Calculated properties

Y2MnFeCl2 (P3m1) by r²SCAN+rVV10 -> mean Bader charge (Y) 1.78 e, mean Bader charge (Mn) -0.78 e, mean Bader charge (Fe) -1.19 e, mean Bader charge (Cl) -0.79 e
monoclinic Au$_2$AmS$_4$O$_{16}$ (C2/m, no. 12) by DFT (r2SCAN) -> hole mass (at 3° from [101]) 2.0 m_e, hole mass (along b) 4.2 m_e, hole mass (along [10−1]) 41 m_e
CsAgI2 (I4/mcm) by r²SCAN+rVV10 -> calculated band gap 3.16 eV
Cm AlGa3N4(010) [wurtzite (11-20)] on 4H SiC(11-20) by r²SCAN+rVV10 -> work of separation 4.74 J/m², shortest distance across 1.79 Å, interface dipole -1.29 eV
R3m GeTe(11-20) on I-42d CuGaS2(110), fit 2 by r²SCAN+rVV10 with HSE06 band edges -> valence offset (film less substrate) 0.803 eV, conduction offset (film less substrate) -0.675 eV
Fm-3m ThN(100) on C2/m Al2O3(100) by r²SCAN+rVV10 with HSE06 band edges (remark: this method failed a lab check: a barrier's change between two metals on one substrate) -> electron barrier 0.96 eV, hole barrier 5.68 eV
Zn2Sn3O8 (C2/m), at 300 K by DFT (r2SCAN) -> frequency below which heat is carried (50%) 57 cm-1, frequency below which heat is carried (90%) 125 cm-1
orthorhombic zirconium iridium silicide (Zr$_2$IrSi) (Amm2, no. 38) by DFT (r2SCAN) -> unscreened plasma energy of free electrons 3.86 eV, least unscreened plasma energy over polarisations 3.34 eV, lowest plasmon 16.62 eV, plasmonic quality −ε1/ε2 at 633 nm 0.12, sunlight absorbed by an opaque piece 41 %, daylight through a 10 nm film 19 %
delafossite InAgO$_2$ (R$\bar{3}$m, no. 166) by DFT (r2SCAN) -> volume 14.8 Å³/atom; vs observed: volume = 14.63 Å³/atom (diffraction)
tetragonal EuNa$_2$SiO$_4$ (I$\bar{4}$2m, no. 121) by DFT (r2SCAN) -> electron mass (in the ab plane) 0.42 m_e, electron mass (along c) 0.47 m_e
orthorhombic lanthanum silver fluoride (LaAg$_2$F$_{11}$) (Ibam, no. 72) by DFT (r2SCAN) -> energy above hull 85 meV/atom, cohesive energy 3.26 eV/atom, density 4.10 g/cm³
rhombohedral rubidium thallium mercury chloride (Rb$_3$Tl$_3$HgCl$_8$) (R$\bar{3}$m, no. 166) by hybrid DFT (HSE06) -> calculated band gap 3.80 eV
orthorhombic Cr$_2$CdSeS$_3$ (Imm2, no. 44) by DFT (r2SCAN) -> net moment 0.86 μB/atom
hexagonal intermetallic CaPd$_4$Ga$_6$ (P$\bar{6}$m2, no. 187) by PET-OMat-S (machine-learned potential) -> bulk modulus 94 GPa
tetragonal strontium nickel rhodium arsenide (Sr$_2$NiRh$_3$As$_4$) (P$\bar{4}$m2, no. 115) by DFT (r2SCAN) -> mean Bader basin volume (Sr) 17.4 Å³, mean Bader basin volume (Ni) 14.6 Å³, mean Bader basin volume (Rh) 19.4 Å³, mean Bader basin volume (As) 19.6 Å³
rhombohedral Cr$_2$LiIO$_6$ (R3, no. 146) by HSE06+BSE -> binding energy of the lowest direct exciton 1.333 eV, energy of the lowest bright exciton 2.187 eV
γ′-GaSe by r²SCAN + SOC -> undoped Seebeck coefficient (900 K) -226 μV/K
rhombohedral Bi$_2$Se$_2$S (R3m, no. 160), conduction electrons by r²SCAN + SOC (remark: The undoped crystal's own electrons and holes change the coefficient by 10 μV/K or more up to 10¹⁹ per cm³ at 600 K and up to 10¹⁹ at 900 K, and the second set's often at heavier doping and lower temperature too. Those values hang on the gap, and on giving electrons and holes the same relaxation time. r2SCAN usually makes a gap too narrow. HSE06 gives these bands a gap of 0.38 eV) -> Seebeck coefficient at 900 K (doping 1e+18 per cm³) -73 μV/K, Seebeck coefficient at 900 K (doping 1e+19 per cm³) -129 μV/K, Seebeck coefficient at 900 K (doping 1e+20 per cm³) -124 μV/K
non-crystalline SbS (atomic ratio Sb:S = 32:68) by r²SCAN+rVV10 (remark: a learned potential made the glass) -> static dielectric constant 23.3
rhombohedral Sr$_2$OCN$_2$ (R$\bar{3}$m, no. 166) by DFT (r2SCAN) -> density 3.79 g/cm³, energy above competing phases 27 meV/atom, cohesive energy 5.56 eV/atom
LaYNiPt (Amm2) by DFT (r2SCAN) -> shear modulus 24.2 GPa, Young's modulus 66.0 GPa, Poisson ratio 0.37, density 8.85 g/cm³, hydrostatic bulk modulus 81.9 GPa, universal anisotropy index 0.50
monoclinic ordered Al$_{0.25}$Sc$_{0.5}$In$_{0.25}$N (P2/m, no. 10) by DFT-PBEsol -> static permittivity 50.7
tetragonal ordered Mg$_{0.5}$Cd$_{0.5}$SnAs$_2$ (I$\bar{4}$, no. 82) by r²SCAN + SOC (remark: The undoped crystal's own electrons and holes change the coefficient by 10 μV/K or more up to 10¹⁸ per cm³ at 600 K and up to 10¹⁹ at 900 K, and the second set's often at heavier doping and lower temperature too. Those values, of which some even have their sign reversed, hang on the gap, and on giving electrons and holes the same relaxation time. r2SCAN usually makes a gap too narrow. HSE06 gives these bands a gap of 0.80 eV) -> undoped Seebeck coefficient (300 K) -658 μV/K, undoped Seebeck coefficient (600 K) -319 μV/K, undoped Seebeck coefficient (900 K) -202 μV/K
monoclinic PbSiGe$_2$ (C2/m, no. 12), +3% uniaxial strain along [010] by DFT (r2SCAN) -> lattice constant a 13.93 Å, lattice constant b 4.270 Å, lattice constant c 7.236 Å, density 5.966 g/cm³, mean distance to the nearest neighbour 2.487 Å, shortest distance from Si to its first shell of neighbours 2.396 Å